Calculated properties

formula, space group, case, theory, remark, result, measured
ullmannite-type IrBiS, -, -, vdW-DF3-opt2, -, net spin moment 0.00 μ_B/atom, -
Ge₂SeTe, P2₁/m, "2D sheet, 2 ML", rev-vdW-DF2, "doubtful: the cells may differ in a second way, such as a distortion that only some of them made, so their differences needn't come from the stated change", cleavage energy 0.49 J m-2, -
AlGaN₂, P3m1, -, GW (G0W0@PBE), -, calculated band gap 4.31 eV, -
KV2O4, C2/m, "double counting: following, kelvin: 600", PBEsol+DMFT at 600 K, -, "minimum of the magnetic-ion character at the VBM and at the CBM (DMFT, 0 if gapless or if the gap is set by a wide band) 0.0 %", -
PbBr₂Cl₂, C2/m, -, a fit to the RPA's screening (on r2SCAN's bands), -, range-separation parameter of the model dielectric function 1.17 Å⁻¹, -
Al₄P₃N, P4̄3m, -, PBEsol, -, electron effective mass 0.22 mₑ, -
Co₂BaSe₃, Cmcm, -, r2SCAN+rVV10, -, formation energy per atom -0.94 eV atom⁻¹, -
CuF4, Cmce, -, r²SCAN, -, formation energy per atom -1.15 eV atom⁻¹, -
SnP₂Se₆, R3, -, r2SCAN+rVV10, -, net spin moment 0.00 μ_B/atom, -
CuLuSrTe₃, Pnma, -, HSE06, -, cell volume per atom 29.4 Å^3/atom, -
PbSr₂Na₂O₅, C2/m, -, r²SCAN, -, cell volume per atom 15.0 Å^3/atom, -
AgSbO3, Fd-3m, -, r²SCAN, -, density 6.78 g/cm^3; decomposition energy ΔEd (compound minus competing phases) -54 meV/atom; atomisation energy per atom 3.94 eV atom⁻¹, -
TiMnCuBe3, R3m, -, r²SCAN, -, density 5.00 g/cm^3; decomposition energy ΔEd (compound minus competing phases) 3 meV/atom; atomisation energy per atom 4.11 eV atom⁻¹; density of states at the Fermi level 0.56 per eV per atom, -
MnNbH₃, Cmcm, -, r²SCAN, -, density 6.62 g/cm^3; atomisation energy per atom 3.41 eV atom⁻¹; density of states at the Fermi level 0.25 per eV per atom, -
KClO₂, Cmcm, -, r2SCAN+rVV10, -, cell volume per atom 17.1 Å^3/atom, "volume 18.07 Å³/atom (293 K, diffraction)"
epsilon-HfH₂, -, -, PBEsol, doubtful, mean Fermi speed 5.022 10⁵ m/s, -
ZnBa₂F₆, I4/mmm, -, HSE06, -, calculated band gap 7.34 eV, -
B2 ZnAu, -, -, SevenNet-0 (machine-learned potential), -, cell volume per atom 16.4 Å^3/atom, volume 16.23 Å³/atom (diffraction)
PbCa₃Te₄, Pm3̄m, -, PBEsol, -, formation energy per atom -1.32 eV atom⁻¹, -
wurtzite ZnTe, P63mc, at 1.5 GPa, bond-order (force field), -, cell volume per atom 26.8 Å^3/atom, ZnTe (P63mc) at ambient pressure: volume 27.59 Å³/atom (diffraction)
FeMg₂H₆, P3̄m1, -, HSE06, -, calculated lowest direct bandgap 3.56 eV, -
LiRbSiO₃, Cc, -, r²SCAN, -, "highest piezoelectric coupling k² for thickness-longitudinal vibration 0.9 %; maximum longitudinal piezoelectric strain coefficient 13.1 pC/N; maximum longitudinal piezoelectric stress coefficient 0.24 C/m²; maximum effective transverse piezoelectric coefficient e31,f 0.65 C/m²; maximum longitudinal piezoelectric voltage coefficient 197.4 mV m/N; maximum energy harvesting figure of merit e31,f²/ε 7.3 GPa", -
PtZr₂Se₂S₄, -, 2D sheet, GFN1-xTB (tight binding), doubtful, electron effective mass 0.85 mₑ, -
NdOBr, R-3m, temperature: 300, Boltzmann equation in r2SCAN+rVV10, -, "κl,avg (300 K, phonon BTE, r2SCAN) 10.49 W m-1 K-1; smallest principal value of the lattice thermal conductivity tensor at 300 K from the Boltzmann transport equation with r²SCAN 1.29 W m-1 K-1; κ_lat anisotropy (most conductive over least conductive direction) at T = 300 K in r2SCAN with a dispersion correction 11.7; mean fractional phonon linewidth ⟨Γ/ω⟩ at T = 300 K from vdW-corrected r²SCAN 1.1 %; off-diagonal fraction κOD/κL at 300 K (BTE, r2SCAN) 1 %", -